DFT results

According to r2SCAN+rVV10, C12H18Cl4N4Zn in P-1 has a hole mass (at 4° from a) of 7.5 m_e and a hole mass (at 4° from b) of 12 m_e.
According to r2SCAN+SOC, NaMg4(AsO4)3 in I-42d, tetragonal has a valence spin splitting of 1 meV and a conduction spin splitting of 0.00 meV.
At the r2SCAN+rVV10 level, CsBeCrTe3 in Cmcm shows a site moments (Cr) of 3.25 μB.
According to r2SCAN+rVV10, CdAl2Br8 in C2/m has a mean electron mass of 0.66 electron masses.
According to DFT-HSE06, magnesium tetraboride in Pnma, orthorhombic ((100) biaxial strain, ε = -1.2%) has a lattice constant a of 5.502 Å, a lattice constant b of 4.320 Å, a lattice constant c of 7.316 Å, a density of 2.580 g/cm³, a mean distance to the nearest neighbour of 1.819 Å and a shortest distance from B to its first shell of neighbours of 1.661 Å. Measurements on MgB4 (Pnma) find a = 5.464, b = 4.428, c = 7.472 Å (diffraction, on the paper's own axes). Measurements on unstrained MgB4 (Pnma) find a density of 2.495 g/cm³ (pycnometry).
At the DFT-HSE06 level, Sr3H5Cl in Cmcm shows a computed least direct gap of 3.35 eV and a computed band gap with spin-orbit coupling of 3.22 eV.
According to HSE06+SOC, holes in GaSiS3 in P-31m has a Seebeck coefficient at 600 K (doping 1e+18 per cm³) of 731 μV/K, a Seebeck coefficient at 600 K (doping 1e+19 per cm³) of 533 μV/K, a Seebeck coefficient at 600 K (doping 1e+20 per cm³) of 334 μV/K and a Seebeck coefficient at 600 K (doping 1e+21 per cm³) of 135 μV/K.
According to HSE06+SOC, the ZnO/Mg0.125Cd0.0625Zn0.8125O heterojunction, (10−10) orientation, at the in-plane lattice constant of GaN (remark: this method failed a lab check: barrier for holes) has a hole barrier from the first layer into the second of 0.061 eV.
According to DFT-r2SCAN, Rb3NpF6 in C2, monoclinic has an energy above hull of 53 meV/atom, a cohesive energy of 4.57 eV/atom, a density of 4.55 g/cm³ and a formation energy with spin-orbit coupling of -3.356 eV/atom.
At the LAK level, Pd12Al3Cd in Im-3m, cubic (remark: doubtful: it includes the strain energy of another functional's geometry) shows an energy of formation of -0.40 eV per atom.
At the CAM-B3LYP level, SbNS in P21/c, monoclinic shows a computed smallest direct gap of 4.376 eV.
At the DFT-r2SCAN level, CaAu3Sn2 in C2/m, monoclinic shows an absorption of a small sphere in water (400 to 700 nm) of 15 μm²/μm³ and an absorption of a small sphere in water (700 to 1350 nm) of 4.0 μm²/μm³.
At the DFT-r2SCAN level, Ta6VW5 in Immm, orthorhombic shows a net moment of 0.00 μB per atom.
According to DFT-r2SCAN, Mg4PdZn2 in R-3m, rhombohedral (fixed Mg4PdAu2 cell) has a computed band gap of 0.00 eV.
According to r2SCAN+U+rVV10, TiOI in Pmmn, orthorhombic has an energy above hull of 16 meV/atom, a density of 4.88 g/cm³ and a formation energy with spin-orbit coupling of -2.147 eV/atom.
At the DFT-r2SCAN level, Ca3Ga4O9 in Cmm2 shows a highest mode slope of 6.6 cm-1/GPa, a highest mode Gruneisen parameter of 0.87, a least Gruneisen parameter of modes from 50 cm-1 of -0.8 and a bulk modulus of 103 GPa.
At the r2SCAN+rVV10 level, C20H28Ag2N4O10S2 in P-1, triclinic shows a field gradient Vzz (Ag) of -13.6 ×10²¹ V/m², a field gradient's asymmetry (Ag) of 0.99, a field gradient Vzz (S) of -22.2 ×10²¹ V/m², a field gradient's asymmetry (S) of 0.62, a quadrupole coupling size (S) of 37.3 MHz and a highest NQR line (S) of 19.8 MHz.
According to DFT-r2SCAN, CaAgAuZn2 in Imm2 has a states at the Fermi level of 0.35 per eV per atom.
According to HSE06+SOC, the GaN/AlGaN (87.5% Al) heterojunction, (0001) orientation, at the in-plane lattice constant of Al0.625Ga0.375N (remark: this method failed a lab check: barrier for holes) has a hole barrier from the first layer into the second of 0.675 eV.
At the DFT-HSE06 level, a neutral S vacancy (next to 2 Ca and 4 Pb) in CaPb4S5 in I4/m (40-atom cell, from the pure elements) (remark: doubtful: it includes the strain energy of another functional's geometry) shows a defect formation energy of 3.02 eV.
According to DFT-r2SCAN, the (1 0 0) face of LaAu2(SO4)4 in C2/m, monoclinic (terminated by 2 O over 2 O) has a surface energy of 0.33 J/m².
According to DFT-r2SCAN, the (2 0 -1) face of Ba2InIrO6 in C2/m, monoclinic (terminated by Ba over O, from the bulk band edges) has a surface ionization energy of 3.44 eV.
According to DFT-PBEsol, Co8Ag in I4/mmm, tetragonal (remark: without LO-TO splitting) has a top optical phonon of 340 cm⁻¹.
According to DFT-r2SCAN, Ag3TaI2F6 in C2/m, monoclinic has an electron mass (at 22° from the normal to the ab plane) of 0.41 m_e, an electron mass (along b) of 0.49 m_e and an electron mass (at 3° from [10−1]) of 0.62 m_e.
At the r2SCAN+rVV10 level, C8H8Ag2N6O11Zn in P-1, triclinic shows a shear modulus of 11.5 GPa, a Young's modulus of 31.3 GPa, a Poisson ratio of 0.36, a density of 2.97 g/cm³, a hydrostatic bulk modulus of 30.5 GPa and a universal anisotropy index of 3.4.
At the DFT-r2SCAN level, NbVGeC in P-3m1, trigonal (remark: metallic, and in good metals electrons carry most of the heat) shows a bulk over shear modulus of 1.92, a longitudinal sound speed of 6.74 km/s, a transverse sound speed of 3.73 km/s, a mean sound speed of 4.16 km/s, a Debye temperature of 526 K and a minimum lattice thermal conductivity of 1.4 W/(m K).
According to DFT-r2SCAN, Zr5Re24 in I-43m, cubic has a colour CIELAB (L*) of 82, a colour CIELAB (a*) of 0.00, a colour CIELAB (b*) of 2 and a colour CIELAB (C*) of 2.
At the DFT-r2SCAN level, Sb-121 Moessbauer spectrometry of CaGaSbO5 in C2/c, monoclinic shows an isomer shift against InSb (Sb) of 8.64 mm/s, a quadrupole coupling (Sb) of 1.37 mm/s, a field gradient Vzz (Sb) of -3.12 ×10²¹ V/m² and a field gradient's asymmetry (Sb) of 0.60.
At the r2SCAN+rVV10 level, Y3MnTe in P21/m, monoclinic shows a states at Fermi level with spin-orbit coupling of 0.73 per eV per atom.
According to DFT-PBEsol, TiNbSb in I4mm, tetragonal has a volume of 18.1 Å³ per atom.
According to r2SCAN with HSE06 band edges, Ca vacancy in dolomite CaMg(CO3)2 in R-3 (in the growth that favours it most) has a formation energy with Fermi level in mid gap of 0.38 eV.
According to DFT-PBEsol, Au3TlTiS4 in P-43m has an energy of formation of -0.44 eV per atom.